First-principles data

Q: What does r2SCAN+rVV10 give for AgCd2ScSe2S2 [Cm]?
A: The total magnetic moment per atom is 0.00 μB per atom.

Q: What does HSE06 give for the O 1s core level of barium zirconium titanium oxide (Ba2ZrTiO6) [Fm-3m]?
A: The binding energy relative to the valence band maximum is 526.14 eV.

Task: estimate the r2SCAN result for the Cu-Ag-Zn-Ga compound CuAgZnGa [P4mm].
Answer: worst-axis resistivity scaling figure of merit ρ0 × λ 9.66 ×10⁻¹⁶ Ω m²

Q: What does r2SCAN+U shifted to the HSE06 gap give for Tl3CuMn2Cl9 [C2/m]?
A: The calculated absorption onset relative to the band gap is 0.00 eV, the direct absorption onset at α = 10 μm⁻¹ is 2.09 eV, the absorption coefficient at 589 nm from direct transitions is 12 per μm and the theoretical maximum power conversion efficiency of a 0.5 μm thick solar cell from direct absorption is 31.4 %.

Q: What does r2SCAN give for CrRuGa [I4mm]?
A: The Vzz at the Cr nucleus is -1.13 ×10²¹ V/m², the EFG asymmetry (Cr) is 0.62, the abs(CQ) for Cr is 4.10 MHz, the highest pure quadrupole resonance frequency of chromium is 2.18 MHz, the Vzz at the Ru nucleus is 1.41 ×10²¹ V/m² and the EFG asymmetry (Ru) is 0.46.

In the lab, Ni0.8Au0.2 (alloy, fcc, Fm-3m) shows a saturation magnetisation of 0.225 T (298 K, 1150 Å thick film, VSM).
Task: estimate the r2SCAN + SOC result for the Ni-Au compound Ni4Au [I4/m].
Answer: anisotropy constant K 0.95 MJ/m³, E_MAE 0.089 meV per magnetic atom, magnetocrystalline anisotropy field μ₀H_A 4.3 T, dimensionless magnetic hardness (κ) 1.97, upper bound on (BH)_max 62 kJ/m³ and total spin magnetisation (μ₀M_spin) 0.56 T

Task: estimate the HSE06 result for NaCuHgSiS4 [I-4].
Answer: electron band mass 0.24 m_0

Q: What does r2SCAN give for the 193Ir Mössbauer spectrum of barium iridium nitride (Ba3IrN3) [P6_3/m]?
A: The δ(Ir) relative to metallic Ir is 2.17 mm/s.

Task: estimate the HSE06 result for zinc silicon arsenide [R3m] (under an applied pressure of 6 GPa).
Answer: lowest optical phonon frequency at Γ (imaginary shown as negative) 57.84 1/cm

Task: estimate the r2SCAN+rVV10 result for potassium lithium thorium telluride (KLiThTe3) [Cmcm].
Answer: Vzz at the K nucleus 0.28 ×10²¹ V/m², EFG asymmetry (K) 0.82, abs(CQ) for K 0.402 MHz, highest pure quadrupole resonance frequency of potassium 0.222 MHz, Vzz at the Li nucleus -0.033 ×10²¹ V/m² and EFG asymmetry (Li) 0.46

Q: What does r2SCAN give for the Eu-Pt-Ag compound EuPt4Ag [F-43m]?
A: The europium 5d occupation number per atom is 2.0, the occupied Eu 5d band center relative to the Fermi level is -3.38 eV, the europium 4f occupation number per atom is 6.7, the occupied Eu 4f band center relative to the Fermi level is -0.26 eV, the platinum 5d occupation number per atom is 8.9 and the occupied Pt 5d band center relative to the Fermi level is -3.19 eV.

Q: What does r2SCAN give for the La-Mg-Pd compound La3Mg2Pd4 [C2/m]?
A: The wavelength at the reflectance minimum is 430 nm and the dip reflectance is 42 %.

In experiments on Lu2Mn2O7 (Fd-3m), the saturation moment per atom is 0.4727 μB (powder, 5 K, magnetization versus field).
Q: What does HSE06 give for lutetium manganese oxide (Lu2Mn2O7) [Fd-3m]?
A: The total magnetic moment per atom is 0.55 μB per atom.

Q: What does r2SCAN give for BAsO3 [Pa-3]?
A: The enthalpy of formation is -1.88 eV/atom.

Task: estimate the r2SCAN+U+rVV10 result for FeSbO2Cl [P1].
Answer: total magnetic moment per atom 0.00 μB per atom

Q: What does r2SCAN give for Sc6MoO12 [R-3]?
A: The average phonon frequency of the Sc atoms is 272 1/cm, the average phonon frequency of the Mo atoms is 252 1/cm and the average phonon frequency of the O atoms is 435 1/cm.

Q: What does r2SCAN with HSE06 band edges give for a F substitutional on Te (FTe) in ordered ZnTe0.2Se0.8 [I-4m2]?
A: The E_ZPL (electron capture, initial charge 0) is 1.07 eV, the E_rel (e⁻ capture at q = 0) is 1.00 eV, the average vibrational quantum for electron capture by a centre of charge 0 is 14 meV, the Huang–Rhys factor (lower bound) for electron capture in the 0 charge state is 70.3 and the classical energy barrier to non-radiative electron capture by the defect in charge state 0 is 0.00 eV.

Task: estimate the LDA result for AgAuZnSiS4 [I-4].
Answer: direction-averaged hole mass mh (harmonic mean) 0.886 m_0

Q: What does r2SCAN give for LaGdTl6 [P4/mmm]?
A: The DOS at EF with SOC is 0.61 per eV per atom.

Q: What does HSE06 give for ZnHPO4·H2O [P1]?
A: The calculated energy band gap is 6.39 eV.

Q: What does r2SCAN+rVV10 give for potassium sodium lead chloride (K3Na3PbCl8) [R-3m]?
A: The avg. Bader vol. (K) is 21.0 Å^3, the avg. Bader vol. (Na) is 9.5 Å^3, the avg. Bader vol. (Pb) is 23.6 Å^3 and the avg. Bader vol. (Cl) is 36.3 Å^3.

Task: estimate the r2SCAN+rVV10 result for rubidium indium bromide (Rb4InBr5) [I4].
Answer: shortest In–Br bond length 2.93 Å and shortest Rb–Br bond length 3.40 Å

Q: What does r2SCAN give for gamma''-NbNi3 [I4/mmm]?
A: The imaginary part of the interband dielectric function at 3 eV is 27 and the imaginary part of the interband dielectric function at 5 eV is 8.1.

Task: estimate the r2SCAN result for cerium nickel phosphide (Ce2Ni7P4) [Pmn2_1].
Answer: stiffness coefficient c11 250 GPa, stiffness coefficient c12 103 GPa, stiffness coefficient c13 106 GPa, stiffness coefficient c22 240 GPa, stiffness coefficient c23 101 GPa and stiffness coefficient c33 241 GPa